Calculated properties

r²SCAN run on M'-GdTaO4 finished: maximum local magnetic moment = 6.87 Bohr magnetons, volume magnetization μ0M = 0.00 T, ferromagnetic stabilization energy relative to the lowest competing magnetic order = -1 meV per magnetic atom; vs lab value: GdTaO4 (C2/c): saturation moment per atom = 1.147 μB (powder, saturating magnetisation at 2 K and 9 T)
GGA-PBEsol run on A15 Zr3Au finished: heat of formation = -0.40 eV per atom
r²SCAN run on Mg-Ni-Sn compound Mg3Ni2Sn3 in Cmcm finished: EFG Vzz (Ni) = 1.21 ×10²¹ V/m², electric field gradient asymmetry η at the nickel nucleus = 0.02, magnitude of CQ(Ni) = 4.75 MHz, position of the highest-frequency peak in the nickel NQR spectrum = 2.38 MHz
r²SCAN run on aragonite-type PrBO3 finished: maximum polar-mode LO frequency ωLO = 1403 cm^-1
r²SCAN+U run on cesium lithium plutonium bromide (CsLiPuBr6) in P-31c finished: calculated energy band gap = 1.40 eV
r²SCAN run on Sr3MoO6 in C2/m, at 5 GPa finished: strong-absorption onset (α = 10 μm⁻¹) = 3.245 eV, 589 nm reflectivity = 16.21 %, index of refraction n for 589 nm light = 2.348, imaginary refractive index (589 nm) = 0.000, index of refraction n for 193 nm light = 1.915, imaginary refractive index (193 nm) = 0.091
r²SCAN with HSE06 band edges run on TiSi2O6 in C2/c, O_i (remark: further charges may be stable) finished: (2+/0) CTL above the VBM = 1.61 eV, (2+/0) CTL below the CBM = 3.60 eV, (0/2−) CTL above the VBM = 3.22 eV, (0/2−) CTL below the CBM = 1.99 eV
r²SCAN run on CsAg3F6 in P1 finished: conduction-band effective mass along the [101] axis = 0.31 m₀, electron effective mass along a direction 7° from [011] = 6.4 m₀, electron effective mass along a direction 6° from [110] = 7.4 m₀
GGA-PBEsol run on Na4Be4AsP3 in I4mm finished: cell volume per atom = 15.9 Å³/atom
HSE run on amorphous ZrSiO4, Ti_Zr (remark: this method failed its lab check; a learned potential made the glass) finished: CTL standard deviation across sites, (+1/0), relative to E_VBM = 0.24 eV, CTL standard deviation across sites, (0/-1), relative to E_VBM = 0.34 eV
r²SCAN+rVV10 run on rubidium ruthenium chloride (RbRuCl6) in R-3m finished: cell volume per atom = 26.4 Å³/atom
r²SCAN run on Cr-Co compound Cr3Co5 in Cmmm finished: 3d-projected electron count per Cr site in the occupied bands = 5.1, occupied Cr 3d band centre relative to EF = -2.33 eV, 3d-projected electron count per Co site in the occupied bands = 7.8, occupied Co 3d band centre relative to EF = -2.72 eV
r²SCAN+U run on lithium strontium molybdenum oxide (LiSr3MoO6) in C2/c finished: electron effective mass along a direction 10° from the reciprocal axis c* = 0.99 m₀, conduction-band effective mass at 10° from the a axis = 1.6 m₀, electron effective mass me* along the b direction = 7.5 m₀
r²SCAN+U and HSE06 run on calcium cobalt fluoride (CaCo2F6) in P-31m finished: maximum polar-mode LO frequency ωLO = 514 cm^-1
r²SCAN shifted to the HSE06 gap run on barium magnesium zirconium oxide (BaMg2Zr2O7) in I4/mmm finished: ordinary index no at 589 nm (E ⊥ c) = 1.99, index of refraction for c-polarized light (589 nm) = 1.96
MACE-MPA-0 (machine-learned potential) run on In2Al4P3Bi3 in P3m1 (remark: doubtful: it relaxed to a cell whose proportions differ from the given one's by over 8%) finished: c44 = 11.65 GPa, νH = 0.383, polycrystalline P-wave velocity = 3.714 km s⁻¹, speed of sound (shear waves, polycrystal) = 1.617 km s⁻¹, elastic-constant Debye temperature TD = 179.0 K
rVV10 run on GeSb2STe3 in R3m finished: min. optical phonon freq. at Γ (imag. as negative) = 30.84 cm^-1
r²SCAN run on Sr3Pt2P4 in C2/m finished: 5d-projected electron count per Pt site in the occupied bands = 9.1, occupied Pt 5d band centre relative to EF = -3.61 eV, 3p-projected electron count per P site in the occupied bands = 4.0, occupied P 3p band centre relative to EF = -3.80 eV
r²SCAN+rVV10 run on La4PTe3 in Cmmm finished: optical absorption per unit volume of a small spherical particle in water between 400 and 700 nm = 10 μm²/μm³, optical absorption per unit volume of a small spherical particle in water between 700 and 1350 nm = 21 μm²/μm³
r²SCAN+rVV10 run on C6H5NO4S in P21/c finished: energy above hull (E_hull) = 391 meV atom⁻¹, E_coh = 4.84 eV per atom, theoretical density = 1.76 g cm⁻³
r²SCAN run on Ca-Mg-Pt compound CaMg9Pt2 in I41/amd finished: optical absorption per unit volume of a small spherical particle in water between 400 and 700 nm = 22 μm²/μm³, optical absorption per unit volume of a small spherical particle in water between 700 and 1350 nm = 3.0 μm²/μm³
r²SCAN run on CdInPSe in R3m (remark: signs depend on the cell's orientation) finished: frequency-doubling coefficient d33 = 72.1 pm/V, frequency-doubling coefficient d22 = -48.0 pm/V, frequency-doubling coefficient d31 = -31.6 pm/V
r²SCAN run on Ca3Al2Ge3O12 garnet finished: single-crystal elastic constant C11 = 281 GPa, single-crystal elastic constant C12 = 91.4 GPa, single-crystal elastic constant C44 = 93.3 GPa
r²SCAN run on Cu4Au3Zn in Immm finished: Cu 3d contribution to N(EF) in states per eV per Cu atom = 0.11, Au 5d contribution to N(EF) in states per eV per Au atom = 0.071, Zn 3d contribution to N(EF) in states per eV per Zn atom = 0.006
r²SCAN+U and HSE06 run on calcium scandium tungsten oxide (Ca2ScWO6) in P21/c finished: static dielectric constant ε0 = 25.0
PET-OMat-S (machine-learned potential) run on Ga2Al2PSb2As in Pmm2 finished: bulk modulus B = 56 GPa
HSE06 + spin-orbit coupling run on Pd2In2O7 in Fd-3m, electrons finished: thermopower S with 1e+18 carriers/cm³ at 600 K = -827 uV/K, thermopower S with 1e+19 carriers/cm³ at 600 K = -629 uV/K, thermopower S with 1e+20 carriers/cm³ at 600 K = -431 uV/K, thermopower S with 1e+21 carriers/cm³ at 600 K = -238 uV/K
GGA-PBEsol run on Ba4SbAs3 in P1 finished: heat of formation = -1.01 eV per atom
r²SCAN run on Sc2CrIr5B2 in P4/mbm (remark: may be too low, without LO-TO splitting) finished: frequency of the highest phonon mode = 701 cm^-1
r²SCAN + spin-orbit coupling run on SmAsO4 in I41/a, hole-type charge carriers finished: highest power factor normalised by the relaxation time at 300 K = 19 ×10¹⁰ W/(m K² s), highest power factor normalised by the relaxation time at 600 K = 30 ×10¹⁰ W/(m K² s), highest power factor normalised by the relaxation time at 900 K = 33 ×10¹⁰ W/(m K² s)
HSE06+D3(BJ) run on C3H5AuClN in P21/m, at 0.5 GPa (remark: without LO-TO splitting) finished: maximum zone-center phonon frequency (no LO-TO splitting) = 3172 cm^-1
r²SCAN run on Y3Ag3Ge2Si in P-62m finished: magnitude of CQ(Ge) = 36.9 MHz, position of the highest-frequency peak in the germanium NQR spectrum = 6.15 MHz, EFG Vzz (Si) = 1.87 ×10²¹ V/m², electric field gradient asymmetry η at the silicon nucleus = 0.00